Computed values

| compound | space group | case | method | theoretical VBM–CBM gap [eV] | observed |
|---|---|---|---|---|---|
| Li2Nb2Se3S | P3m1 | (11-20) surface plane, 5.2 Å thick layer | HSE06 | 0.67 | - |
| BaCaCu2Zn2 | P-3m1 | - | r²SCAN | 0.00 | - |
| hexagonal close-packed Zn | - | initial space group Cmcm | MS1 | 0.00 | band gap = 0 eV (a metal, no gap) |
| SrCrP2O7 | P21/c | - | r2SCAN+U | 2.70 | - |
| ThVO4Br | Cmcm | - | DD-r2SCANH with spin-orbit coupling | 3.65 | - |
| Ga3AlPAs3 | R3m | constrained to the In3AlPAs3 lattice | r2SCAN0 | 1.46 | - |
| Na2PbTeSe | Cmcm | - | HSE06 | 0.92 | - |
| Sc2ZrO5 | Pnma | - | G0W0 with spin-orbit coupling | 4.92 | - |
| CuGe2P3 | Imm2 | - | HSE06 | 0.36 | CuGe2P3 (phase not stated): band gap = 0.9 eV (298 K) |
| TbPtC2 | Amm2 | +2% axial strain in the [100] direction | PBEsol+U | 0.00 | - |
| La4CoAl | F-43m | - | r²SCAN | 0.00 | - |
| Cd3Hg2SeTe4 | I-4m2 | - | HSE06 | 0.73 | - |
| KTlO | C2/m | +1.6% axial strain in the [100] direction | GW (G₀W₀@HSE06) | 2.38 | - |
| Cu4P3Se4 | P-1 | - | HSE06 | 1.69 | - |
| Rb3Na(TeO3)2 | P-3 | - | r2SCAN+rVV10 | 3.92 | - |
| C16H28Cl2Pt | P-1 | - | HSE06 | 3.93 | - |
| ZrCuP | P-6m2 | - | HSE06 | 0.00 | - |
| CoCmO3 | R-3c | - | HSE06 | 2.67 | - |
| Hf4Pt2In5 | P2/m | -0.75% equibiaxial strain in (001) | PBEsol | 0.00 | - |
| AlNiP | P-6m2 | constrained to the MgNiP lattice | HSE06 | 0.00 | - |
| ZnAu2SiTe4 | I-42m | - | HSE06 | 0.25 | - |
| TaCl3 | C2/m | - | rVV10 | 0.20 | - |
| CePaO4 | I4_1/amd | - | HSE06 | 1.41 | - |
| Pt2Mo-type VNi2 | Immm | - | LDA | 0.00 | - |